DFT results

Task: estimate the DFT-r2SCAN result for tellurium monoxide (TeO) (P4$_{2}$/mmc).
Answer: formation enthalpy -0.20 eV/atom

Q: What does r²SCAN+U give for Ag$_{2}$NiO$_{3}$ (P$\bar{3}$m1)?
A: The imaginary part of the interband dielectric function at 3 eV is 1.6 and the imaginary part of the interband dielectric function at 5 eV is 3.4.

Q: What does DFT-r2SCAN give for BaSrPb$_{2}$O$_{6}$ (Imm2)?
A: The theoretical bandgap energy is 0.49 eV.

Q: What does DFT-r2SCAN give for Li$_{2}$MgIr (P$\bar{4}$3m)?
A: The theoretical bandgap energy is 0.00 eV.

Q: What does r²SCAN+rVV10 give for C$_{10}$H$_{10}$Cl$_{4}$N$_{4}$Zn (C2/c)?
A: The hole mass 4° off the a-axis is 16 m₀ and the m$_{h}$* (∥ b) is 18 m₀.

Task: estimate the DFT-r2SCAN result for Y$_{4}$FeGa$_{12}$ (Im$\bar{3}$m).
Answer: average frequency weighted by the Y partial VDOS 150 cm^-1, average frequency weighted by the Fe partial VDOS 194 cm^-1 and average frequency weighted by the Ga partial VDOS 136 cm^-1

Task: estimate the r²SCAN+rVV10 shifted to the HSE06 gap result for 1T-SnSe2 (P-3m1).
Answer: refractive index perpendicular to the c axis at 589 nm 3.63 and refractive index for 589 nm light polarised parallel to the c-axis 4.10
Measurements on SnSe2 (P-3m1) find a refractive index of 3.26 (in the basal plane) and a refractive index of 2.88 (along c).

Q: What does DFT-r2SCAN give for Sc$_{4}$MgRhIr$_{2}$ (R$\bar{3}$m)?
A: The main component V$_{zz}$ of the EFG tensor at Mg is -0.34 ×10²¹ V/m², the magnesium electric field gradient (EFG) asymmetry parameter is 0.00, the magnitude of e²qQ/h at the Mg site is 1.66 MHz, the highest ν$_{NQR}$(Mg) is 0.497 MHz, the main component V$_{zz}$ of the EFG tensor at Rh is 1.31 ×10²¹ V/m² and the rhodium electric field gradient (EFG) asymmetry parameter is 0.00.

Task: estimate the r²SCAN+rVV10 result for Ca$_{2}$Au$_{2}$Sb (Immm).
Answer: G 12.9 GPa, E 36.1 GPa, Poisson's ratio σ 0.40, density ρ 8.14 g/cc, bulk modulus 62.5 GPa and universal anisotropy index A^U 11

Task: estimate the DFT-r2SCAN result for LiPaN$_{2}$ (I4$_{1}$/amd).
Answer: energy above the hull (EAH) 0.0 meV atom⁻¹, cohesive energy 5.99 eV/atom, density ρ 7.93 g/cc and energy of formation including the spin-orbit interaction -1.631 eV/atom

Q: What does r²SCAN+rVV10 shifted to the HSE06 gap give for ZrBr$_{2}$Cl$_{2}$ (P2/c)?
A: The n$_{∞}$ is 1.99, the high-frequency relative permittivity is 3.94, the n(589 nm) is 2.06, the optical birefringence (λ → ∞) is 0.174, the birefringence at 589 nm is 0.216 and the Abbe number V$_{d}$ is 17.

Task: estimate the DFT-r2SCAN result for Bi2CdGeO6 (P21/c).
Answer: theoretical minimum direct band gap with spin-orbit coupling 2.42 eV

Task: estimate the r²SCAN with spin–orbit coupling result for holes in lutetium hafnate (Lu$_{2}$Hf$_{2}$O$_{7}$) (C2/m).
Answer: Seebeck coefficient α for a doping density of 1e+18/cm³ at 900 K 823 uV/K, Seebeck coefficient α for a doping density of 1e+19/cm³ at 900 K 624 uV/K, Seebeck coefficient α for a doping density of 1e+20/cm³ at 900 K 427 uV/K and Seebeck coefficient α for a doping density of 1e+21/cm³ at 900 K 234 uV/K

Q: What does r²SCAN+rVV10 give for Ba5P5I3 (C2/m)?
A: The single-crystal elastic constant C11 is 52.2 GPa, the single-crystal elastic constant C12 is 15.3 GPa, the single-crystal elastic constant C13 is 22.2 GPa, the single-crystal elastic constant C22 is 57.0 GPa, the single-crystal elastic constant C23 is 23.4 GPa and the single-crystal elastic constant C33 is 49.0 GPa.

Task: estimate the DFT-r2SCAN result for Rh$_{3}$Si$_{2}$ (P$\bar{3}$m1).
Answer: G 99.0 GPa, E 259 GPa, Poisson's ratio σ 0.31, density ρ 8.79 g/cc, bulk modulus 224 GPa and universal anisotropy index A^U 0.54

Q: What does HSE06, on the structure from r²SCAN+U, of the electrons alone, at long wavelengths give for Ni$_{2}$V$_{4}$O$_{9}$ (Cc)?
A: The optical birefringence is 0.071 and the n is 2.580.

Task: estimate the DFT-r2SCAN result for Ti$_{6}$O (P$\bar{3}$1m).
Answer: imaginary part of the interband dielectric function at 0.5 eV 48, imaginary part of the interband dielectric function at 0.75 eV 42, imaginary part of the interband dielectric function at 1 eV 37, imaginary part of the interband dielectric function at 1.25 eV 32, imaginary part of the interband dielectric function at 1.5 eV 30 and imaginary part of the interband dielectric function at 2 eV 26

Q: What does DFT-HSE06 give for a (101) slab of Hf$_{7}$ZrO$_{16}$ (I$\bar{4}$m2) (outermost layer 2 O, subsurface 2 O and Hf$_{3}$Zr, from the bulk band edges)?
A: The surface electron affinity χ is 2.01 eV.

Task: estimate the DFT-r2SCAN result for MnRh$_{7}$ (Fm$\bar{3}$m).
Answer: manganese 3d density of states at the Fermi energy per eV per manganese atom 0.50 and rhodium 4d density of states at the Fermi energy per eV per rhodium atom 1.07

Task: estimate the DFT (LDA) result for NbRhCoZn (I$\bar{4}$m2) (at a pressure of 20 GPa).
Answer: D(E) averaged from about 0.2 eV below to about 0.2 eV above E$_{F}$ 0.398 states/eV per atom and avg. Fermi velocity v$_{F}$ 4.902 10⁵ m/s

Q: What does RPA@PBEsol give for Ni$_{3}$Co$_{2}$ (Cmmm) (remark: doubtful: it includes the strain energy of another functional's geometry)?
A: The formation enthalpy is 0.09 eV/atom.

Task: estimate the r²SCAN+U result for vanadium dioxide (VO$_{2}$) (C2/c).
Answer: electron effective mass for density of states calculations 1.2 m₀, conduction-band effective DOS at 300 K 3.1e+19 cm^-3, gap to the next-higher conduction band in the same spin channel 0.56 eV, spin splitting between the conduction band edges 0.62 eV, hole effective mass m$_{p}$* 3.0 m₀ and effective hole mass for density of states calculations 2.9 m₀

Q: What does r²SCAN+rVV10 give for Ac$_{5}$Pu$_{2}$S$_{12}$ (C2/m)?
A: The onset of opposite-spin states below the top of the valence band is 0.18 eV and the energy of the other spin channel's band edge above the conduction band minimum is 0.35 eV.

Q: What does DFT-PBEsol give for BaCrF$_{6}$ (R$\bar{3}$m) (collinear AFM, moments changing sign from one (0001) plane to the next)?
A: The V/N is 13.6 A^3/atom.
Experiment gives BaCrF6 (R-3m) a volume of 13.83 Å³/atom (diffraction).